Simulation summary

Calculations on BaY2NiO5 [#71] with r²SCAN+U yield a theoretical band gap of 2.72 eV. In the lab, it shows a band gap of 2.3 eV (photoemission and inverse photoemission).
With hybrid DFT (HSE06), we obtain for Na2HgZrO4 [#13] a theoretical band gap of 2.88 eV.
With hybrid DFT (HSE06), we obtain for ordered W0.5Mo0.5Co [#65] (constrained to the TaMoCo2 lattice) a theoretical band gap of 0.00 eV.
Calculations on C16H4Cl4N4 [P-1] with HSE06+D3 yield a theoretical band gap of 2.36 eV.
With DFT-LDA, we obtain for MgGa5 [#155] a theoretical band gap of 0.00 eV.
With hybrid DFT (HSE06), we obtain for CoGa2TeO6 [#15] a theoretical band gap of 4.04 eV.
With DFT (r2SCAN), we obtain for CaZr2Ir2 [#139] a theoretical band gap of 0.00 eV.
Calculations on Ca3N2 [P-1] with hybrid DFT (HSE06) yield a theoretical band gap of 1.11 eV. Experimentally, Ca3N2 (α, anti-bixbyite, Ia-3) has a band gap of 1.55 eV.
Calculations on Fe2CuGa [I4/mmm] with hybrid DFT (HSE06) yield a theoretical band gap of 0.00 eV.
Calculations on LiZn5V5O17(SO4) [P1] with r²SCANh yield a theoretical band gap of 3.75 eV.
Calculations on the (100) surface of LaNiRuGe2 [I-4m2] (8.1 Å film) with DFT (PBEsol) yield a theoretical band gap of 0.00 eV.
With hybrid DFT (HSE06), we obtain for GaAlO3 [#33] a theoretical band gap of 5.37 eV. Experimentally, GaAlO3 (alloy, R-3c) has a band gap of 6.45 eV (film, XPS energy-loss onset).